Calculated properties

Formula; Space group; Case; measured; Theory; Result
YSbSe3; P21/m; -; -; HSE06; "computed lowest direct bandgap 1.75 eV; computed band gap including spin-orbit coupling 1.27 eV; computed lowest direct bandgap including spin-orbit interaction 1.69 eV"
BaYbFe4O7; P2_1; -; -; HSE06; computed lowest direct bandgap 2.24 eV
AgTiF6; P-1; -; -; HSE06; computed lowest direct bandgap 2.98 eV
Rb2Li3AlO4; Ibam; -; -; r²SCAN; computed lowest direct bandgap 5.04 eV
zinc-blende cadmium(II) telluride; F-43m; on the r2SCAN+rVV10 structure; band gap 1.44 eV; HSE06 with spin-orbit coupling; computed lowest direct bandgap 1.27 eV
RbAgCu2Br4; I222; -; -; HSE06; "computed lowest direct bandgap 3.88 eV; computed band gap including spin-orbit coupling 3.10 eV"
Y2Ti3O7S2; Amm2; -; -; HSE06; "computed lowest direct bandgap 1.79 eV; computed band gap including spin-orbit coupling 1.78 eV; ρ 4.21 g/cm^3; E_hull (compound itself excluded from the hull) 64 meV/atom"
AgAlTeS; Cc; -; -; GW (G0W0@r2SCAN); "computed lowest direct bandgap 2.70 eV; Z factor at the valence band edge 0.78; QP weight at the CBM 0.80; computed band gap including spin-orbit coupling 2.66 eV; computed lowest direct bandgap including spin-orbit interaction 2.66 eV"
diyttrium tritelluride; P-1; -; -; HSE06; "computed lowest direct bandgap 2.09 eV; computed band gap including spin-orbit coupling 1.06 eV; computed lowest direct bandgap including spin-orbit interaction 1.78 eV"
CdBeSe2; Pna2_1; -; -; HSE06; "computed lowest direct bandgap 2.82 eV; computed band gap including spin-orbit coupling 2.69 eV"
CaSn5Te6; C2/m; -; -; HSE06; "computed lowest direct bandgap 0.64 eV; computed band gap including spin-orbit coupling 0.47 eV; computed lowest direct bandgap including spin-orbit interaction 0.47 eV"
antifluorite Mg2Sn; Fm-3m; -; smallest direct gap 1.2 eV; HSE06; computed lowest direct bandgap 2.05 eV